tetragonal LiKTe (#129) by PET-OMAD-S (machine-learned potential) → B_0 20 GPa
monoclinic NpO3F (#8) by r2SCAN+rVV10 → calculated energy gap 1.17 eV
monoclinic Fe2NBr3 (#12) by r2SCAN+U+rVV10 → formation energy per atom -0.32 eV/atom
rhombohedral Li4P (#166) by r2SCAN meta-GGA → total magnetic moment per atom 0.00 Bohr magnetons per atom
Ir2RhPt (I4/mmm) by SevenNet-l3i5 (machine-learned potential) → minimum optical phonon frequency ω_min at the Γ point (imaginary modes negative) 96.30 cm⁻¹
B4N3P (R-3m), sheet, 1 layer by PET-OMAD-S+D3(BJ) (machine-learned potential) → cleavage energy 0.37 J/m²
hexagonal SrSb (#189) by DFT (PBEsol) → average volume per atom 36.0 A^3/atom
hexagonal Rh3UB2 (#191) by r2SCAN meta-GGA → max. atomic moment 2.12 μB, μ_0M_s 0.00 T, absolute DOS spin polarization at E_F 0.0 %, E(lowest non-FM order) − E(FM) -7 meV per magnetic atom
orthorhombic VAgCs2S4 (#70) by r2SCAN+rVV10 → total magnetic moment per atom 0.00 Bohr magnetons per atom
NiAl2 (P-3m1) by rSCAN (remark: doubtful) → ⟨v_F⟩ 6.037 10⁵ m/s
cubic Al2CuRh (#225) by r2SCAN meta-GGA → minimum optical phonon frequency ω_min at the Γ point (imaginary modes negative) 139.6 cm⁻¹, e-ph coupling constant 0.506, mean free path l_e of conduction electrons at room temperature 9.894 nm
Ga2CO (R3m), N substituting for O, 1 in 7 by DFT (PBEsol) → DOS within ~0.4 eV of E_F 0.118 states/eV per atom
monoclinic Fe2Na2O3F2 (#12) by PBE+U → max. atomic spin moment m_s 4.180 μB
monoclinic NiCu2SiO5 (#12) by r2SCAN+U → electron density-of-states effective mass 1.63 mₑ, minimum energy separation to the next conduction band for states near the CBM 0.40 eV, electron effective mass in the lightest direction 2.14 mₑ, effective electron mass m_n* in the direction of largest mass 2.52 mₑ, splitting between the lowest and next conduction bands at the conduction band minimum 0.61 eV, density of states effective mass of holes m_dh 1.70 mₑ
zinc-blende AlP(110) slab (#216), 5.8 Å thin film by SCAN (remark: doubtful: it includes the strain energy of another functional's geometry) → surface formation energy 1.13 J/m²
tetragonal U2BaO7 (#141) by r2SCAN+rVV10 → average volume per atom 15.1 A^3/atom
rhombohedral TiTh2CrN6 (#146) by r2SCAN meta-GGA → average volume per atom 12.0 A^3/atom
Heusler MnCo2Si by r2SCAN meta-GGA → calculated energy gap 0.00 eV [lab value: band gap = 0 eV (full-Heusler, metallic, no gap)]
InBN2 (P-4m2), -0.5% biaxial strain in the (001) plane by GW (G0W0@PBEsol) → calculated energy gap 1.65 eV
wurtzite ZnO (#186) by r2SCAN+D3(BJ) → calculated energy gap 1.23 eV [lab value: band gap = 3.3 eV (adamantine, 300 K)]
Ti2CuAl5 (P4/mmm) by r2SCAN meta-GGA → calculated energy gap 0.00 eV
tetragonal PdAg2Cl4 (#123) by HSE06 hybrid DFT → calculated energy gap 2.00 eV
monoclinic TiHfN2Cl2 (#13) by r2SCAN+rVV10 → mass per unit volume 5.02 g/cm^3, ΔE vs. competing phases 24 meV per atom, E_coh per atom 5.98 eV/atom
cubic YbO (#225) by r2SCAN+rVV10 → formation energy per atom -3.27 eV/atom
GdIr2B2 (Fddd) by r2SCAN meta-GGA → mass per unit volume 12.74 g/cm^3, E_coh per atom 6.95 eV/atom, electronic density of states at the Fermi level N(E_F) 0.44 per eV per atom
GaP containing 10^17 Cd atoms/cm³, grown at 900 °C and anion richness 0 (0 = anion-poor, 1 = anion-rich) by VASP (PBEsol) (remark: an upper limit) → log₁₀ of the concentration of compensating charges in cm⁻³ 12
tetragonal V2CrO6 (#102) by r2SCAN+U → max. atomic moment 2.29 μB, μ_0M_s 0.53 T, E(lowest non-FM order) − E(FM) 5 meV per magnetic atom
cubic InNbTi2 (#225) by r2SCAN meta-GGA → average volume per atom 18.1 A^3/atom
orthorhombic MoWTaSi6 (#42), neutral Si monovacancy (V_Si) (next to 1 Mo, 5 Si, 3 Ta and 1 W), supercell size: 27 atoms, reference: pure elements by rSCAN (remark: doubtful: it includes the strain energy of another functional's geometry) → ΔE_f 2.84 eV
D022 Al3Ti, +0.8% uniaxial deformation along [001] by DFT (PBEsol) → electron-phonon resistivity at 300 K 9.8 μΩ·cm [lab value: Al3Ti (I4/mmm): resistivity = 20 μΩ cm (film, approximate value)]
kesterite ZnCu2GeS4 by HSE06+D3 → calculated smallest valence-to-conduction band separation at the same k-point 2.16 eV, mass per unit volume 4.50 g/cm^3, ΔE vs. competing phases -18 meV per atom [lab value: band gap = 2.25 eV (single crystal, spectroscopic ellipsometry at room temperature); ZnCu2GeS4 (tetragonal): density = 4.3561 g/cm³ (calculated from X-ray cell)]
PbMnCl4 (I41/a) by r2SCAN+U → formation energy per atom -1.48 eV/atom